When SrAg2F8 (strontium silver fluoride) (space group No. 82) is calculated with r2SCAN, the bulk over shear modulus is 3.42, the longitudinal sound speed is 3.11 km/s, the transverse sound speed is 1.42 km/s, the mean sound speed is 1.61 km/s, the Debye temperature is 197 K and the minimum lattice thermal conductivity is 0.56 W/(m K). When ZrRuP (space group Pnma) is calculated with r2SCAN (remark: metallic, and in good metals electrons carry most of the heat), the bulk over shear modulus is 1.92, the longitudinal sound speed is 6.80 km/s, the transverse sound speed is 3.77 km/s, the mean sound speed is 4.20 km/s, the Debye temperature is 504 K and the minimum lattice thermal conductivity is 1.3 W/(m K). As measured, ZrRuP (Pnma) has a Debye temperature of 454 K (calorimetric, low-temperature specific heat). When Sc4Pd2PtAu (space group R-3m) is calculated with r2SCAN (remark: metallic, and in good metals electrons carry most of the heat), the bulk over shear modulus is 3.04, the longitudinal sound speed is 4.52 km/s, the transverse sound speed is 2.16 km/s, the mean sound speed is 2.43 km/s, the Debye temperature is 275 K and the minimum lattice thermal conductivity is 0.71 W/(m K). We ran r2SCAN on the Y-Ni-Au-Ga compound Y2Ni3AuGa4 (space group No. 115) (remark: metallic, and in good metals electrons carry most of the heat) and found that its bulk over shear modulus is 3.23, its longitudinal sound speed is 4.52 km/s, its transverse sound speed is 2.12 km/s, its mean sound speed is 2.38 km/s, its Debye temperature is 277 K and its minimum lattice thermal conductivity is 0.74 W/(m K). When SrLaAgS3 (strontium lanthanum silver sulfide) (space group No. 12) is calculated with r²SCAN+rVV10, the bulk over shear modulus is 2.13, the longitudinal sound speed is 4.45 km/s, the transverse sound speed is 2.39 km/s, the mean sound speed is 2.67 km/s, the Debye temperature is 273 K and the minimum lattice thermal conductivity is 0.61 W/(m K). We ran r2SCAN on Zn4B6O12Te (space group I-43m) and found that its bulk over shear modulus is 2.16, its longitudinal sound speed is 8.16 km/s, its transverse sound speed is 4.37 km/s, its mean sound speed is 4.88 km/s, its Debye temperature is 672 K and its minimum lattice thermal conductivity is 2.0 W/(m K). We ran r²SCAN+rVV10 on spinel Y2CdSe4 (space group Fd-3m) and found that its bulk over shear modulus is 3.20, its longitudinal sound speed is 4.10 km/s, its transverse sound speed is 1.92 km/s, its mean sound speed is 2.17 km/s, its Debye temperature is 211 K and its minimum lattice thermal conductivity is 0.47 W/(m K). When the Ca-Rh-In compound Ca2Rh2In (space group No. 127) is calculated with r2SCAN (remark: metallic, and in good metals electrons carry most of the heat), the bulk over shear modulus is 2.23, the longitudinal sound speed is 4.51 km/s, the transverse sound speed is 2.39 km/s, the mean sound speed is 2.67 km/s, the Debye temperature is 286 K and the minimum lattice thermal conductivity is 0.67 W/(m K). We ran r2SCAN on the Fe-Ni-Rh compound FeNi3Rh2 (space group No. 12) (remark: metallic, and in good metals electrons carry most of the heat) and found that its bulk over shear modulus is 2.54, its longitudinal sound speed is 5.76 km/s, its transverse sound speed is 2.92 km/s, its mean sound speed is 3.28 km/s, its Debye temperature is 425 K and its minimum lattice thermal conductivity is 1.2 W/(m K). When Sr2TmTaO6 (space group P21/c) is calculated with r2SCAN, the bulk over shear modulus is 1.82, the longitudinal sound speed is 6.02 km/s, the transverse sound speed is 3.39 km/s, the mean sound speed is 3.77 km/s, the Debye temperature is 468 K and the minimum lattice thermal conductivity is 1.2 W/(m K). When RuAs3 (ruthenium arsenide) (space group No. 2) is calculated with r2SCAN, the bulk over shear modulus is 1.43, the longitudinal sound speed is 5.80 km/s, the transverse sound speed is 3.49 km/s, the mean sound speed is 3.86 km/s, the Debye temperature is 436 K and the minimum lattice thermal conductivity is 1.0 W/(m K). When BiFePtO6 (bismuth iron platinum oxide) (space group No. 163) is calculated with r²SCAN+U, the bulk over shear modulus is 1.81, the longitudinal sound speed is 5.31 km/s, the transverse sound speed is 2.99 km/s, the mean sound speed is 3.33 km/s, the Debye temperature is 436 K and the minimum lattice thermal conductivity is 1.2 W/(m K). We ran r²SCAN+U on orthorhombic perovskite LuCoO3 and found that its bulk over shear modulus is 1.97, its longitudinal sound speed is 6.40 km/s, its transverse sound speed is 3.52 km/s, its mean sound speed is 3.92 km/s, its Debye temperature is 543 K and its minimum lattice thermal conductivity is 1.6 W/(m K). When Ba3SiF (space group C2/m) is calculated with r²SCAN+rVV10 (remark: metallic, and in good metals electrons carry most of the heat), the bulk over shear modulus is 1.78, the longitudinal sound speed is 2.72 km/s, the transverse sound speed is 1.54 km/s, the mean sound speed is 1.72 km/s, the Debye temperature is 154 K and the minimum lattice thermal conductivity is 0.29 W/(m K). We ran r2SCAN on Ca3Rh (space group Pnma) (remark: metallic, and in good metals electrons carry most of the heat) and found that its bulk over shear modulus is 1.90, its longitudinal sound speed is 4.18 km/s, its transverse sound speed is 2.32 km/s, its mean sound speed is 2.59 km/s, its Debye temperature is 249 K and its minimum lattice thermal conductivity is 0.51 W/(m K). We ran r2SCAN on the Y-Rh-Ir-Ga compound YRhIr2Ga4 (space group No. 166) (remark: metallic, and in good metals electrons carry most of the heat) and found that its bulk over shear modulus is 2.24, its longitudinal sound speed is 4.55 km/s, its transverse sound speed is 2.41 km/s, its mean sound speed is 2.69 km/s, its Debye temperature is 316 K and its minimum lattice thermal conductivity is 0.81 W/(m K). When the Zr-Pd-Al compound Zr6PdAl2 (space group No. 189) is calculated with r2SCAN (remark: metallic, and in good metals electrons carry most of the heat), the bulk over shear modulus is 2.01, the longitudinal sound speed is 5.43 km/s, the transverse sound speed is 2.97 km/s, the mean sound speed is 3.31 km/s, the Debye temperature is 358 K and the minimum lattice thermal conductivity is 0.83 W/(m K). We ran r2SCAN on BaIr2Ga2B (barium iridium gallium boride) (space group No. 123) (remark: metallic, and in good metals electrons carry most of the heat) and found that its bulk over shear modulus is 2.29, its longitudinal sound speed is 3.84 km/s, its transverse sound speed is 2.02 km/s, its mean sound speed is 2.25 km/s, its Debye temperature is 255 K and its minimum lattice thermal conductivity is 0.63 W/(m K). We ran r2SCAN on LaMo2Ge2C (space group No. 123) (remark: metallic, and in good metals electrons carry most of the heat) and found that its bulk over shear modulus is 1.66, its longitudinal sound speed is 6.10 km/s, its transverse sound speed is 3.53 km/s, its mean sound speed is 3.91 km/s, its Debye temperature is 453 K and its minimum lattice thermal conductivity is 1.1 W/(m K). When TaCl4F (space group I-4) is calculated with r²SCAN+rVV10, the bulk over shear modulus is 1.68, the longitudinal sound speed is 2.33 km/s, the transverse sound speed is 1.34 km/s, the mean sound speed is 1.49 km/s, the Debye temperature is 150 K and the minimum lattice thermal conductivity is 0.32 W/(m K). We ran r2SCAN on Hf4CuGe4 (space group C2/m) (remark: metallic, and in good metals electrons carry most of the heat) and found that its bulk over shear modulus is 1.84, its longitudinal sound speed is 4.68 km/s, its transverse sound speed is 2.63 km/s, its mean sound speed is 2.93 km/s, its Debye temperature is 336 K and its minimum lattice thermal conductivity is 0.82 W/(m K). We ran r2SCAN on SrPd3Ge2 (strontium palladium germanide) (space group No. 74) (remark: metallic, and in good metals electrons carry most of the heat) and found that its bulk over shear modulus is 2.63, its longitudinal sound speed is 4.41 km/s, its transverse sound speed is 2.21 km/s, its mean sound speed is 2.48 km/s, its Debye temperature is 279 K and its minimum lattice thermal conductivity is 0.70 W/(m K). When the Co-Zn compound Co5Zn (space group No. 12) is calculated with r2SCAN (remark: metallic, and in good metals electrons carry most of the heat), the bulk over shear modulus is 2.51, the longitudinal sound speed is 5.70 km/s, the transverse sound speed is 2.91 km/s, the mean sound speed is 3.26 km/s, the Debye temperature is 434 K and the minimum lattice thermal conductivity is 1.3 W/(m K). When Ba2HfTiO6 (barium hafnium titanium oxide) (space group No. 99) is calculated with r2SCAN, the bulk over shear modulus is 1.53, the longitudinal sound speed is 6.34 km/s, the transverse sound speed is 3.75 km/s, the mean sound speed is 4.16 km/s, the Debye temperature is 516 K and the minimum lattice thermal conductivity is 1.3 W/(m K). When β-NaOH·4H2O is calculated with r²SCAN+rVV10, the bulk over shear modulus is 2.35, the longitudinal sound speed is 4.18 km/s, the transverse sound speed is 2.18 km/s, the mean sound speed is 2.44 km/s, the Debye temperature is 363 K and the minimum lattice thermal conductivity is 1.2 W/(m K). We ran r2SCAN on the Ba-Rh-Ga compound BaRh2Ga2 (space group No. 70) (remark: metallic, and in good metals electrons carry most of the heat) and found that its bulk over shear modulus is 2.74, its longitudinal sound speed is 4.03 km/s, its transverse sound speed is 2.00 km/s, its mean sound speed is 2.24 km/s, its Debye temperature is 240 K and its minimum lattice thermal conductivity is 0.58 W/(m K). When Sr3P4O13 (space group P-1) is calculated with r2SCAN, the bulk over shear modulus is 1.94, the longitudinal sound speed is 5.34 km/s, the transverse sound speed is 2.95 km/s, the mean sound speed is 3.29 km/s, the Debye temperature is 411 K and the minimum lattice thermal conductivity is 1.1 W/(m K). We ran r2SCAN on Sr2BN2Br (space group No. 166) and found that its bulk over shear modulus is 2.81, its longitudinal sound speed is 4.40 km/s, its transverse sound speed is 2.16 km/s, its mean sound speed is 2.43 km/s, its Debye temperature is 259 K and its minimum lattice thermal conductivity is 0.62 W/(m K). We ran r2SCAN on the Sc-Pd-Pt-In compound ScPdPtIn (space group No. 216) (remark: metallic, and in good metals electrons carry most of the heat) and found that its bulk over shear modulus is 3.53, its longitudinal sound speed is 4.28 km/s, its transverse sound speed is 1.94 km/s, its mean sound speed is 2.19 km/s, its Debye temperature is 251 K and its minimum lattice thermal conductivity is 0.68 W/(m K). When Ni3Au2In2 (space group R-3m) is calculated with r2SCAN (remark: metallic, and in good metals electrons carry most of the heat), the bulk over shear modulus is 4.71, the longitudinal sound speed is 3.80 km/s, the transverse sound speed is 1.55 km/s, the mean sound speed is 1.75 km/s, the Debye temperature is 208 K and the minimum lattice thermal conductivity is 0.61 W/(m K). When the Ca-In-Sn compound CaIn15Sn4 (space group No. 123) is calculated with r2SCAN (remark: metallic, and in good metals electrons carry most of the heat), the bulk over shear modulus is 10.7, the longitudinal sound speed is 2.55 km/s, the transverse sound speed is 0.73 km/s, the mean sound speed is 0.84 km/s, the Debye temperature is 83 K and the minimum lattice thermal conductivity is 0.25 W/(m K). We ran r2SCAN on the La-Pd-In compound La5PdIn2 (space group No. 55) (remark: metallic, and in good metals electrons carry most of the heat) and found that its bulk over shear modulus is 2.78, its longitudinal sound speed is 2.79 km/s, its transverse sound speed is 1.38 km/s, its mean sound speed is 1.55 km/s, its Debye temperature is 145 K and its minimum lattice thermal conductivity is 0.31 W/(m K).